{"formula": "PtF4", "sg": "Cmce", "xc": "hybrid DFT (HSE06)", "computed VBM–CBM gap [eV]": 1.94}
{"formula": "Li4ZrTiO6", "sg": "C2", "xc": "hybrid DFT (HSE06)", "computed VBM–CBM gap [eV]": 5.05}
{"formula": "LiPdPSe4", "sg": "#140", "xc": "hybrid DFT (HSE06)", "computed VBM–CBM gap [eV]": 1.51}
{"formula": "FeIrS4", "sg": "#14", "xc": "hybrid DFT (HSE06)", "computed VBM–CBM gap [eV]": 0.00}
{"formula": "Bi15Po2O16Cl15", "sg": "#8", "xc": "HSE06+D3", "computed VBM–CBM gap [eV]": 2.02}
{"formula": "GaB3N2P2", "case": "2D slab, uniaxially strained in-plane by +2%, normal to a shortest lattice vector, remaining dimensions unchanged", "xc": "hybrid DFT (HSE06)", "computed VBM–CBM gap [eV]": 2.59}
{"formula": "Cs2TlCuF6", "sg": "#225", "xc": "hybrid DFT (HSE06)", "computed VBM–CBM gap [eV]": 1.70}
{"formula": "c-Zr3N4", "case": "using the r²SCAN-relaxed structure", "xc": "r2SCAN0", "computed VBM–CBM gap [eV]": 2.51, "experiment": "band gap = 1.6 eV (cubic (c-Zr3N4))"}
{"formula": "UCoGe", "sg": "P63/mmc", "xc": "DFT (r2SCAN)", "computed VBM–CBM gap [eV]": 0.00, "experiment": "UCoGe (orthorhombic): band gap = 0 eV (a metal, no gap)"}
{"formula": "Na4Ni3MnO8", "sg": "#12", "xc": "r2SCAN+U", "computed VBM–CBM gap [eV]": 0.33}
{"formula": "chalcopyrite CuGaS2", "sg": "I-42d", "case": "on the r2SCAN structure", "xc": "DD-r2SCANH with spin-orbit coupling", "computed VBM–CBM gap [eV]": 2.23, "experiment": "band gap = 2.5 eV (chalcopyrite, 298 K, direct)"}
{"formula": "SrW6Br6Cl8", "sg": "#148", "xc": "DFT (r2SCAN)", "computed VBM–CBM gap [eV]": 3.50}
{"formula": "Li2AcPuO6", "sg": "R-3", "xc": "hybrid DFT (HSE06)", "computed VBM–CBM gap [eV]": 3.37}
{"formula": "Fr2NaTbI6", "sg": "#225", "xc": "r2SCAN+rVV10", "remark": "4f levels left out", "computed VBM–CBM gap [eV]": 3.59}
{"formula": "MgNi3Ag2", "sg": "P-3m1", "case": "on the lattice of MgPd3Ag2", "xc": "PBEsol+DMFT", "computed VBM–CBM gap [eV]": 0.00}
{"formula": "CaMn2As2", "sg": "P-3m1", "xc": "DFT (r2SCAN)", "computed VBM–CBM gap [eV]": 0.39}
{"formula": "MgIn2S4", "sg": "#121", "case": "fixed MgIn2Se4 cell", "xc": "hybrid DFT (HSE06)", "computed VBM–CBM gap [eV]": 2.45}
{"formula": "Rb2MgAuAs", "sg": "Cmcm", "xc": "hybrid DFT (HSE06)", "computed VBM–CBM gap [eV]": 0.39}
{"formula": "Ir3Al5", "sg": "#10", "xc": "HSE12s+SOC", "computed VBM–CBM gap [eV]": 0.00}
{"formula": "InAlP2", "sg": "P3m1", "case": "-2.25% uniaxial strain along [0001], other dimensions held", "xc": "QSGW", "computed VBM–CBM gap [eV]": 2.52, "experiment": "In0.5Al0.5P (zincblende random alloy, F-43m): smallest direct gap = 2.6 eV (film, low-temperature optical absorption)"}
{"formula": "ZrPoO", "sg": "P4/nmm", "xc": "hybrid DFT (HSE06)", "computed VBM–CBM gap [eV]": 0.85}
{"formula": "zinc-blende AlP", "sg": "#216", "xc": "revTPSS", "computed VBM–CBM gap [eV]": 1.58, "experiment": "band gap = 2.42 eV (zincblende, 300 K, indirect)"}
{"formula": "BaBe2Cl6", "sg": "C2/c", "xc": "hybrid DFT (HSE06)", "computed VBM–CBM gap [eV]": 6.23}
{"formula": "Ca2CdOsO6", "sg": "#146", "xc": "hybrid DFT (HSE06)", "computed VBM–CBM gap [eV]": 1.00}
{"formula": "Ag4MgMo2Te8O24", "sg": "P1", "xc": "hybrid DFT (HSE06)", "computed VBM–CBM gap [eV]": 2.45}
{"formula": "Ra4ZrTi2SnO12", "sg": "#166", "xc": "G0W0 with spin-orbit coupling", "computed VBM–CBM gap [eV]": 4.42}
{"formula": "Ag3Cd4", "sg": "#71", "xc": "DFT (r2SCAN)", "computed VBM–CBM gap [eV]": 0.00}
{"formula": "KSr(CO3)2", "sg": "#15", "xc": "hybrid DFT (HSE06)", "computed VBM–CBM gap [eV]": 0.00}
{"formula": "Mg6S5Se", "sg": "C2/m", "case": "(010) surface, 5.5 Å film", "xc": "HSE12s", "computed VBM–CBM gap [eV]": 1.56}
{"formula": "ordered Hg0.8Zn0.2Se0.2Te0.8", "sg": "#160", "case": "uniaxially strained by -0.5% along [0001]", "xc": "DFT (r2SCAN)", "computed VBM–CBM gap [eV]": 0.00}
{"formula": "C7H8N2O2", "sg": "#9", "xc": "hybrid DFT (HSE06)", "computed VBM–CBM gap [eV]": 2.71, "experiment": "optical gap = 2.49 eV (powder, diffuse reflectance)"}
{"formula": "tetragonal Na3SbS4", "sg": "#114", "xc": "r2SCANh", "computed VBM–CBM gap [eV]": 3.15}